Simulation summary

Compound & Symmetry & System & experiment & Theory & Remark & Result \\
\hline
CuIr$_{2}$La$_{4}$ & C2/m, No. 12 & - & - & r²SCAN & - & shear elastic modulus 16.9 GPa; Young's modulus 45.7 GPa; ν 0.35; ρ$_{calc}$ 8.21 g/cm^3; incompressibility K 50.3 GPa; A$_{U}$ 0.29 \\
Sn2TeSe6 & C2/m & Se vacancy, site 4i at 0.17 0 0.09 & - & r2SCAN+rVV10 with HSE06 band edges & further charges may be stable & ZPL energy for hole capture by the +1 charge state 0.37 eV; lattice reorganization energy λ (h⁺ capture, initial q = +1) 0.46 eV; mean phonon energy of the q → q + 1 hole-capture transition with q = +1 12 meV; Huang–Rhys factor S (lower bound, hole capture, q = +1) 38.0; classical nonradiative hole-trapping barrier (defect charge +1 before capture) 0.00 eV \\
SnPbGeTe3 & Cc & - & - & PBEsol & doubtful & directionally averaged hole effective mass (harmonic mean) 0.142 m_0 \\
KAuSe & Cmcm & - & - & HSE06 & - & theoretical minimum direct band gap 2.974 eV \\
Np$_{3}$CdK$_{2}$O$_{12}$ & P-1, No. 2 & - & - & r2SCAN+U & - & ⟨q$_{Bader}$⟩(K) 0.92 e; ⟨q$_{Bader}$⟩(Cd) 1.43 e; ⟨q$_{Bader}$⟩(Np) 2.93 e; ⟨q$_{Bader}$⟩(O) -1.01 e \\
monoclinic Cu$_{2}$SiS$_{3}$ & - & - & band gap 2.56 eV (powder) & HSE06 & - & theoretical maximum bandgap in the neighbourhood of the Fermi energy 2.533 eV; theoretical highest occupied to lowest unoccupied eigenvalue gap 2.533 eV \\
AlN & Fm-3m & - & AlN (P63mc): volume 10.43 Å³/atom (diffraction) & HSE06+D3 & - & volume per atom 8.0 Å3/atom \\
NaFeF3 & Cmcm & - & - & r2SCAN+U and HSE06 & - & electronic part of the relative permittivity (ε$_{el}$) 2.17; phonon contribution to the static permittivity 5.28; RI 1.47; Δn 0.041; reflectivity below the band gap 0.037; electronic polarisability 3.93 Å³ per formula unit \\
SrAgScSe3 & Pnma & Se vacancy, site 4c at 0.12 0.25 0.87 & - & DD-RSH-CAM & further charges may be stable & (0/2+) thermodynamic transition level above the valence band edge 0.57 eV; (0/2+) thermodynamic transition level below the conduction band edge 1.48 eV \\
CuPdSrAs$_{2}$ & P4/nmm, No. 129 & - & - & r²SCAN & - & wavelength of the reflectance dip 510 nm; reflectivity at the dip 21 % \\
Zn$_{2}$PdZr$_{3}$ & P4/mmm, No. 123 & - & - & r²SCAN & - & Pd-site V$_{zz}$ -6.49 ×10²¹ V/m²; η$_{Q}$(Pd) 0.02; abs(C$_{Q}$) for Pd 104 MHz; highest nuclear quadrupole resonance frequency of palladium 31.1 MHz; Zn-site V$_{zz}$ 0.37 ×10²¹ V/m²; η$_{Q}$(Zn) 0.35 \\
ordered GeTe$_{0.75}$Se$_{0.25}$ & R3m, No. 160 & - & - & r2SCAN+rVV10 & - & in-plane (ab) electron effective mass 0.52 m_0; m$_{e}$* along c 0.20 m_0 \\
CuPb$_{3}$Ge$_{5}$O$_{14}$ & C2/c, No. 15 & - & - & r2SCAN+U & - & local magnetic moment on Cu 0.71 μB \\
ZrFe$_{2}$F$_{8}$ & C2/m, No. 12 & - & - & r2SCAN+U & - & T$_{MFA}$ 31 K; T$_{CW}$ -22 K \\
Ba8Rh3Ag & R-3m & - & - & r2SCAN+rVV10 & - & energy above the ground-state hull 35 meV/atom; cohesive energy E$_{c}$ 3.37 eV/atom; ρ$_{calc}$ 4.91 g/cm^3 \\
ScPTe & Pmmn, No. 59 & - & - & r2SCAN+rVV10 & - & Sc 3d electron count per atom (filled states) 1.9; occupied Sc 3d band center relative to the Fermi level -2.36 eV; P 3p electron count per atom (filled states) 3.5; occupied P 3p band center relative to the Fermi level -3.78 eV; Te 5s electron count per atom (filled states) 1.8; occupied Te 5s band center relative to the Fermi level -10.74 eV \\